| compound | symmetry | case | method | calculated E_gap [eV] | observed |
|---|---|---|---|---|---|
| YBiO4 | P2/c | (001) surface, 10.9 Å film | HSE | 2.70 | - |
| In3BAs4 | Cm | - | mTASK | 0.23 | - |
| PdV2O6 | C2/m | - | HSE | 1.60 | - |
| RbFePdF6 | P312 | - | HSE | 4.15 | - |
| Hf2RuPt | Cmcm | - | r²SCAN | 0.00 | - |
| MgB | R-3m | (11-20)-oriented surface, thickness t = 6.2 Å | HSE | 0.00 | - |
| Ti2ZnN | P63/mmc | +2% biaxial strain in the (0001) plane | HISS | 0.00 | - |
| C7H8Se | P2_1 | at 2 gigapascals | HSE06+D3(BJ) | 3.96 | - |
| Pb2Np3S8 | C2/m | - | HSE | 1.93 | - |
| ZrTaW2C4 | C2/m | - | DFT-LDA | 0.00 | - |
| CsSrMnI6 | P1 | - | HSE | 1.99 | - |
| Mn2GeS4 | Fd-3m | - | HSE | 0.48 | - |
| Cs2UO4 | Cmmm | - | MS-PBEl | 2.15 | - |
| CuAg4 | I4/mmm | - | r²SCAN | 0.00 | - |
| CaMoB3 | P2_1/m | - | r²SCAN | 0.00 | - |
| Ca5Zn4Al | P4/mmm | - | r²SCAN | 0.00 | - |
| KSnAs | P63mc | - | HSE | 0.91 | optical gap 0.65 eV (from a Tauc plot for an indirect gap, at an unstated temperature, by diffuse reflectance) |
| Ta4W3Al | Pmmm | - | r2SCAN+SOC | 0.00 | - |
| In4BP3Sb2 | Cm | - | HSE | 0.62 | - |
| Rb3Sc3Te4Se2 | C2/m | - | HSE | 1.81 | - |
| GdCo3B2 | P6/mmm | - | PBEsol+SOC | 0.00 | - |
| Rb3CePu3S8 | R-3m | - | HSE | 1.00 | - |
| B4N2PAs | Pmm2 | - | HSE06+D3(BJ) | 0.76 | - |
| Sc2Hg2O | Fd-3m | - | r2SCAN+rVV10 | 0.00 | - |